Simulation summary

| Crystal | Symmetry | Case | Method | Result | experiment |
|---|---|---|---|---|---|
| ZnWO4 | P2/c | - | LDA | cell length a 4.606 Å; lattice constant b 5.642 Å; c lattice constant 4.867 Å; β 90.37 degrees | a = 4.684, b = 5.71, c = 4.922 Å (monoclinic wolframite, powder, diffraction, on the paper's own axes) |
| VSn4S10 | P-3m1 | - | rev-vdW-DF2 | cell length a 3.622 Å; c lattice constant 28.89 Å; crystallographic density Dx 4.283 g/cc; mean nearest-neighbour (NN) spacing 2.550 Å | - |
| RuCoNi2Al4 | P4/mmm | - | r²SCAN | cell length a 5.715 Å; c lattice constant 2.965 Å | - |
| RbLaTl2Br6 | R3 | - | HSE | cell length a 8.335 Å; c lattice constant 21.63 Å | - |
| defect chalcopyrite HgGa2Se4 | - | - | revPBE+D3 | cell length a 5.696 Å; c lattice constant 10.791 Å | a = 5.715, c = 10.78 Å (defect chalcopyrite, 298 K) |
| CdZn3S4 | R3m | under an applied pressure of 0.5 GPa | r²SCAN | cell length a 3.873 Å; c lattice constant 38.40 Å; crystallographic density Dx 4.363 g/cc; mean nearest-neighbour (NN) spacing 2.347 Å; mean distance between the zinc site and the 4 closest atoms 2.348 Å | - |
| LuIr2 | Fd-3m | - | vdW-DF2 | cell length a 7.706 Å | a = 7.443 Å (diffraction) |
| Nb6Mo5Ge | C2/m | - | r²SCAN | cell length a 7.903 Å; lattice constant b 13.64 Å; c lattice constant 4.538 Å | - |
| CsNbO3 | R3m | - | r²SCAN | cell length a 5.998 Å; c lattice constant 7.407 Å; crystallographic density Dx 5.909 g/cc; mean nearest-neighbour (NN) spacing 2.067 Å; mean Cs–neighbor distance (12 nearest neighbors) 3.014 Å | - |
| Mg3Al13 | Amm2 | - | r²SCAN | cell length a 8.133 Å; lattice constant b 8.175 Å; c lattice constant 8.169 Å | - |
| Ga4SiO8 | C2/m | under biaxial strain of +1.5% in the (001) plane | r²SCAN | cell length a 12.48 Å; lattice constant b 2.986 Å; c lattice constant 9.279 Å; crystallographic density Dx 5.212 g/cc; mean nearest-neighbour (NN) spacing 1.825 Å; shortest Si–neighbor distance in the first coordination shell 1.716 Å | - |
| SrZnSn2 | P21/m | - | r²SCAN | cell length a 4.994 Å; lattice constant b 4.509 Å; c lattice constant 10.01 Å; crystallographic density Dx 5.931 g/cc; mean nearest-neighbour (NN) spacing 2.847 Å; cell angle beta (conventional cell) 104.1 degrees | - |
| SrCaHgP2 | Cmc21 | substitutional Y on the Sr site (YSr), 1/6 substitution | r²SCAN | cell length a 4.249 Å; lattice constant b 16.67 Å; c lattice constant 6.959 Å; avg. dopant–NN distance (5 neighbors) 2.913 Å; relative change in mean atomic volume -0.883 % | - |
| CoPdNi6 | Cmmm | - | GGA-PBEsol | cell length a 4.987 Å; lattice constant b 7.029 Å; c lattice constant 5.011 Å | - |
| rutile TiO2 | P42/mnm | - | GGA-PBE | cell length a 4.642 Å; c lattice constant 2.963 Å | a = 4.59, c = 2.96 Å (powder, X-ray diffraction) |
| FePtNi4 | Cmmm | +1.5% biaxial strain in the (100) plane | r²SCAN | cell length a 3.555 Å; lattice constant b 10.83 Å; c lattice constant 3.687 Å; crystallographic density Dx 11.36 g/cc; mean nearest-neighbour (NN) spacing 2.500 Å; shortest Ni–neighbor distance in the first coordination shell 2.443 Å | - |
| HfZr3P4 | Pm-3m | - | r²SCAN | cell length a 5.274 Å | - |
| ZrNbMo2Si2 | Pmn21 | - | r²SCAN | cell length a 3.458 Å; lattice constant b 6.875 Å; c lattice constant 8.149 Å; crystallographic density Dx 7.409 g/cc; mean nearest-neighbour (NN) spacing 2.561 Å; mean Si–neighbor distance (9 nearest neighbors) 2.664 Å | - |
| HgZn3S2Te2 | P3m1 | - | r²SCAN | cell length a 4.125 Å; c lattice constant 13.83 Å; crystallographic density Dx 5.833 g/cc; mean nearest-neighbour (NN) spacing 2.475 Å | - |
| Magnéli phase Ti4O7 | - | - | revPBE+D3 | cell length a 5.565 Å; lattice constant b 6.880 Å; c lattice constant 7.107 Å; α 64.39 degrees; β 71.45 degrees; angle between the a and b axes 75.36 degrees | a = 5.593 Å (X-ray diffraction, on the paper's own axes) |
| MoNi5 | Cmmm | - | GGA-PBEsol | cell length a 3.557 Å; lattice constant b 10.53 Å; c lattice constant 3.565 Å; crystallographic density Dx 9.682 g/cc; mean nearest-neighbour (NN) spacing 2.480 Å | - |
| orthorhombic VIr | - | - | GGA-PBE | cell length a 5.820 Å; lattice constant b 6.750 Å; c lattice constant 2.813 Å | a = 5.791, b = 6.756, c = 2.796 Å (diffraction, on the paper's own axes) |
| Ag2ZnSnS4 | I-4 | under an applied pressure of 8 GPa | HSE | cell length a 5.679 Å; c lattice constant 10.38 Å; crystallographic density Dx 5.241 g/cc; mean nearest-neighbour (NN) spacing 2.333 Å; shortest Sn–neighbor distance in the first coordination shell 2.360 Å; distance from Sn to its farthest first-shell neighbor 2.360 Å | Ag2ZnSnS4 (pirquitasite, I-4) at ambient pressure: a = 5.786, c = 10.829 Å (X-ray diffraction), density 4.822 g/cm³ (X-ray density, natural mineral) |
| Pb4CdTe5 | I4/mmm | - | HSE | cell length a 4.567 Å; c lattice constant 31.97 Å; crystallographic density Dx 7.867 g/cc; mean nearest-neighbour (NN) spacing 3.116 Å; shortest Cd–neighbor distance in the first coordination shell 2.998 Å; distance from Cd to its farthest first-shell neighbor 3.229 Å | - |
| CoB | Pnma | - | MS2 | cell length a 5.181 Å; lattice constant b 3.025 Å; c lattice constant 3.887 Å | a = 5.25, b = 3.042, c = 3.956 Å (powder X-ray diffraction, on the paper's own axes) |
| Ba8Pd3P | R-3m | substitutional S on the P site (SP), 1/4 substitution | r²SCAN | cell length a 9.299 Å; c lattice constant 22.92 Å; avg. dopant–NN distance (6 neighbors) 3.175 Å; relative change in mean atomic volume -0.506 % | - |
| alpha-V2O5 | Pmmn | - | r²SCAN | cell length a 3.549 Å; lattice constant b 11.578 Å; c lattice constant 4.325 Å | a = 3.562 Å (12 K, X-ray powder diffraction, on the paper's own axes) |
| GaAlO2 | R-3m | - | r²SCAN | cell length a 2.800 Å; c lattice constant 18.20 Å; crystallographic density Dx 5.186 g/cc; mean nearest-neighbour (NN) spacing 1.931 Å; mean Al–neighbor distance (6 nearest neighbors) 1.890 Å | - |
| Cu3Au-type PtCu3 | - | - | LDA | cell length a 3.629 Å | a = 3.717 Å (cubic) |
| Sc2InN | R-3m | - | r²SCAN | cell length a 3.274 Å; c lattice constant 22.23 Å; crystallographic density Dx 5.279 g/cc; mean nearest-neighbour (NN) spacing 2.465 Å | - |
| EuTiO3 | Pm-3m | - | rev-vdW-DF2 | cell length a 3.901 Å | a = 3.897 Å (perovskite type) |
| Cu7AuIn | Imm2 | - | r²SCAN | cell length a 3.643 Å; lattice constant b 8.095 Å; c lattice constant 8.097 Å; crystallographic density Dx 10.52 g/cc; mean nearest-neighbour (NN) spacing 2.554 Å | - |